DFT results

rhombohedral As<sub>4</sub>S<sub>3</sub> in #160 (temperature: 600, bands: hse06, doping: 21) was studied in Boltzmann transport with scattering in proportion to the density of states (r2SCAN's bands fitted to HSE06's, with spin-orbit coupling), where its n-type Seebeck coefficient S (n = 10²¹ cm⁻³, T = 600 K, τ⁻¹ ∝ DOS) equals -33 uV/K and its thermopower at 600 K for hole doping of 10²¹ cm⁻³ in the DOS scattering model equals 91 uV/K.
tetragonal Co<sub>5</sub>B<sub>2</sub>P in #140 was studied in DFT (r2SCAN), where its 3d orbital population per Co atom (occupied states) equals 7.8, its Co 3d-band center vs. E<sub>F</sub> (occupied states) equals -2.82 eV, its 2p orbital population per B atom (occupied states) equals 2.8, its B 2p-band center vs. E<sub>F</sub> (occupied states) equals -5.46 eV, its 3p orbital population per P atom (occupied states) equals 3.7 and its P 3p-band center vs. E<sub>F</sub> (occupied states) equals -6.25 eV.
Within HISS, hexagonal NdCuSi in #194 is found to have a calculated bandgap energy of 0.0 eV.
trigonal CaInAlGe<sub>2</sub> in #156 (at the lattice parameters of SrInAlGe<sub>2</sub>) was studied in DFT-PBEsol, where its lowest zone-centre optic mode frequency (negative when imaginary) equals 60.43 cm^-1.
cubic BaAlBr<sub>6</sub> in #225 (external pressure of 3 GPa) was studied in rSCAN, where its density of electronic states g(E) within roughly 0.2 eV on either side of the Fermi level equals 1.117 states/eV per atom.
A sheet of CrTe2 was studied in DFT (LDA), where its net magnetization equals 0.8 μB/atom.
Within DFT (r2SCAN), tetragonal YbRuRhGe<sub>2</sub> in #119 is found to have a V<sub>zz</sub> at the Ge nucleus of 5.77 ×10²¹ V/m², an EFG asymmetry parameter η at the Ge site of 0.75, a magnitude of C<sub>Q</sub>(Ge) of 27.3 MHz and a highest-frequency Ge NQR line of 4.34 MHz.
Within DFT (r2SCAN), cubic TaFeRu<sub>2</sub> in #225 is found to have a density of states at the Fermi level with spin-orbit coupling of 0.24 per eV per atom and a cohesive energy with SOC of 6.40 eV/atom.
Within hybrid DFT (HSE06), tetragonal Ba<sub>3</sub>Ir<sub>2</sub>O<sub>7</sub> in #139 is found to have a size of the largest magnetic moment inside any iridium atomic sphere of 0.45 μB and a size of the largest magnetic moment inside any oxygen atomic sphere of 0.14 μB.
monoclinic BiInSeS<sub>2</sub> in #11 was studied in r2SCAN+rVV10, where its mean atomic volume equals 27 A^3/atom.
AgBi2CuO2S2 in P-4m2 was studied in DFT (r2SCAN), where its calculated bandgap energy equals 0.8 eV.
Within DFT-PBEsol, triclinic AgSnF<sub>3</sub> in #1 (remark: doubtful) is found to have an orientationally averaged effective hole mass (harmonic average) of 1.273 mₑ.
Within DFT-PBEsol, orthorhombic MnW<sub>5</sub> in #65 (alternating spin-up and spin-down (110) planes) is found to have a theoretical density of 18.05 g/cm3 and a mean distance to the closest neighbouring atom of 2.655 Å.
Within PBEsol+DMFT at 600 K with a fixed double counting, paramagnetic, cubic Ti<sub>6</sub>Co<sub>7</sub>Al<sub>17</sub> in #225 (double counting: fixed, bands: pbesol, kelvin: 600) is found to have an E<sub>g</sub> (DMFT, paramagnetic) of 0.0 eV, a DMFT mass renormalization of 1.24, a DMFT electronic specific heat coefficient per formula unit of 50.5 mJ/(mol K²), a long-time local moment from DMFT of 0.13 μB and a max. local √⟨m_z²⟩ (DMFT) of 1.67 μB.
Within r2SCAN+rVV10, rhombohedral LaAlO<sub>3</sub>(10-14) on a GeSe(001) substrate is found to have a work of separation of 0.743 J/m2, a shortest interfacial contact distance of 1.85 Å and an interface dipole of -0.106 eV.
orthorhombic Cu3ScLa in Cmcm, orthorhombic was studied in DFT (r2SCAN), where its absorptive part of the interband relative permittivity at 0.5 eV equals 103, its absorptive part of the interband relative permittivity at 0.75 eV equals 64, its absorptive part of the interband relative permittivity at 1 eV equals 49, its absorptive part of the interband relative permittivity at 1.25 eV equals 35, its absorptive part of the interband relative permittivity at 1.5 eV equals 20 and its absorptive part of the interband relative permittivity at 2 eV equals 9.1.
Within DFT-PBEsol, low-temperature orthorhombic La<sub>2</sub>CuO<sub>4</sub> is found to have a cell parameter a of 5.258 Å, a lattice constant b of 13.02 Å, a c of 5.455 Å, a theoretical density of 7.209 g/cm3 and a mean distance to the closest neighbouring atom of 2.137 Å. When it is measured, a = 5.372, b = 13.188, c = 5.42 Å (powder X-ray diffraction, on the paper's own axes) and the density is 7.03 g/cm³ (single crystal, annealed in N2).
M′-SmTaO<sub>4</sub> was studied in DFT (r2SCAN), where its effective mass of electrons at an angle of 37° to the crystallographic c axis equals 1.1 mₑ, its CB effective mass m<sub>e</sub>* at 37° from the a* direction equals 2.1 mₑ and its b-axis electron effective mass equals 2.1 mₑ.
Nb<sub>2</sub>AlC(0001) deposited on AlInP<sub>2</sub>(112) [zincblende (110)] was studied in r2SCAN+rVV10 with HSE06 band edges (remark: this method failed a lab check: a barrier's change between two metals on one substrate), where its n-type barrier height equals 0.624 eV and its p-type barrier height equals 1.56 eV.
Ti2FePd9 in P4/mmm (+4.5% shear strain between [001] and [100]) was studied in MS-PBEl, where its density of electronic states g(E) within roughly 0.4 eV on either side of the Fermi level equals 0.525 states/eV per atom, its spin polarization near the Fermi level equals -12.82 % and its maximum local spin moment equals 3.510 μB.
Within hybrid DFT (HSE06), monoclinic InGaAs<sub>2</sub> in #8 ((001) in-plane biaxial strain of +0.75%) is found to have a calculated bandgap energy of 0.6 eV. In the lab, Ga0.5In0.5As (alloy, F-43m) shows a band gap of 0.72 eV (polycrystal, 300 K, direct, n = 5e16 to 2.5e18 cm-3, photoconductivity).
Within DFT-PBEsol, the Pd<sub>Al</sub><sup>0</sup> defect in hexagonal YPd<sub>2</sub>Al<sub>3</sub> in #191 (54-atom supercell, referenced to the pure elements) (remark: doubtful) is found to have an E<sub>f</sub> of 0.1 eV.
The Cu<sub>i</sub>–In<sub>Si</sub> center in diamond cubic Si was studied in hybrid DFT (HSE06) (remark: at or just beyond a band edge in HSE06), where its ε(+/0) − E<sub>v</sub> equals -0.07 eV and its E<sub>c</sub> − ε(+/0) equals 1.21 eV.
cubic Cs<sub>2</sub>CdSnCl<sub>6</sub> in #225 was studied in r2SCAN+rVV10, where its avg. Bader vol. (Cs) equals 39.5 Å^3, its avg. Bader vol. (Cd) equals 15.5 Å^3, its avg. Bader vol. (Sn) equals 20.4 Å^3 and its avg. Bader vol. (Cl) equals 32.5 Å^3.
Within hybrid DFT (HSE06), monoclinic Co<sub>2</sub>RhBr<sub>8</sub> in #12 is found to have a size of the largest magnetic moment inside any cobalt atomic sphere of 2.62 μB and a size of the largest magnetic moment inside any bromine atomic sphere of 0.17 μB.
monoclinic GaTe in #12 was studied in r2SCAN+rVV10, where its tellurium 5p band centre (filled states only, valence band top at zero) equals -2.86 eV.
Within DFT (r2SCAN), monoclinic CaCuAu<sub>11</sub> in #12 is found to have a g(E<sub>F</sub>) of 0.25 per eV per atom.
Within PBEsol+SOC, tetragonal YMo<sub>2</sub>Si<sub>2</sub>C in #123 is found to have a mean atomic volume of 15 A^3/atom.
monoclinic Sc<sub>4</sub>Ta<sub>2</sub>In<sub>3</sub>C<sub>3</sub> in #15 was studied in DFT (r2SCAN), where its calculated bandgap energy equals 0.0 eV.
monoclinic As<sub>2</sub>P in #12 was studied in r2SCAN+rVV10, where its V<sub>zz</sub> at the P nucleus equals -7.36 ×10²¹ V/m² and its EFG asymmetry parameter η at the P site equals 0.04.
Within DFT-PBEsol, RbCuS in I4/mmm is found to have a calculated bandgap energy of 1.6 eV.
Electron carriers in monoclinic Ba<sub>2</sub>Mg<sub>2</sub>P<sub>3</sub> in #12 was studied in HSE06 + spin-orbit coupling, where its thermoelectric power at 300 K and a carrier density of 1e+18 cm⁻³ equals -528 uV/K, its thermoelectric power at 300 K and a carrier density of 1e+19 cm⁻³ equals -331 uV/K, its thermoelectric power at 300 K and a carrier density of 1e+20 cm⁻³ equals -142 uV/K and its thermoelectric power at 300 K and a carrier density of 1e+21 cm⁻³ equals -11 uV/K.